Computed values

ordered Sr1.25Ca0.75Si (space group Pm, #6) was studied in HSE06 hybrid DFT, where its calculated direct gap Eg^dir equals 0.83 eV and its calculated electronic band gap Eg with SOC included equals 0.83 eV.

SiS (space group Cmc21, #36) was studied in HSE06 hybrid DFT, where its calculated direct gap Eg^dir equals 0.90 eV.

InSb(P2O7)2 (space group Pna21, #33) was studied in r2SCAN meta-GGA, where its calculated direct gap Eg^dir equals 4.15 eV and its calculated electronic band gap Eg with SOC included equals 4.15 eV.

anatase TiO2 (space group I41/amd, #141) was studied in HSE06 hybrid DFT, where its calculated direct gap Eg^dir equals 3.98 eV. Measurements on it find a smallest direct gap of 3.5 eV (anatase).

Within HSE06 hybrid DFT, beta-SrCN2 (space group R-3m) is found to have a calculated direct gap Eg^dir of 5.36 eV.

the sodium rhenium oxide NaReO4 (space group I41/a, #88) was studied in HSE06 hybrid DFT, where its calculated direct gap Eg^dir equals 5.14 eV, its calculated electronic band gap Eg with SOC included equals 5.09 eV and its calculated minimum direct band gap with spin-orbit coupling equals 5.09 eV.

K3Ca(CO3)(PO4) (space group P21/m, #11) was studied in HSE06 hybrid DFT, where its calculated direct gap Eg^dir equals 6.18 eV and its calculated electronic band gap Eg with SOC included equals 6.18 eV.

Within HSE06 hybrid DFT, the molybdenum fluoride MoF4 (space group P42/mnm, #136) is found to have a calculated direct gap Eg^dir of 2.70 eV.

Within HSE06 hybrid DFT, Zn2P2O7 (space group P-1, #2) is found to have a calculated direct gap Eg^dir of 6.53 eV and a calculated electronic band gap Eg with SOC included of 6.03 eV.

the lead zirconium oxide Pb2ZrO6 (space group Pbcn, #60) was studied in HSE06 hybrid DFT, where its calculated direct gap Eg^dir equals 2.19 eV.

MgAl6As4Se4 (space group F-43m, #216) was studied in HSE06 hybrid DFT, where its calculated direct gap Eg^dir equals 2.15 eV.

Within HSE06 hybrid DFT, SiO2 (space group C2/m, #12) is found to have a calculated direct gap Eg^dir of 8.48 eV. As measured, SiO2 (P42/mnm) has an optical gap of 8.75 eV (single crystal, 290 K, optical absorption threshold).

the strontium cobalt oxide SrCoO3 (space group C2221, #20) was studied in HSE06 hybrid DFT, where its calculated direct gap Eg^dir equals 2.31 eV.

Po4O4(SeO3)(TeO3)3 (space group P1, #1) was studied in HSE06 hybrid DFT, where its calculated direct gap Eg^dir equals 3.34 eV.

the rubidium gold iodide RbAuI3 (space group C2/m, #12) was studied in HSE06 hybrid DFT, where its calculated direct gap Eg^dir equals 0.94 eV, its calculated electronic band gap Eg with SOC included equals 0.78 eV and its calculated minimum direct band gap with spin-orbit coupling equals 0.91 eV. As measured, it has a band gap of 1.11 eV (distorted double perovskite, monoclinic, powder absorption spectroscopy).

Be2Ge2AsP3 (space group C2, #5) was studied in HSE06 hybrid DFT, where its calculated direct gap Eg^dir equals 1.81 eV.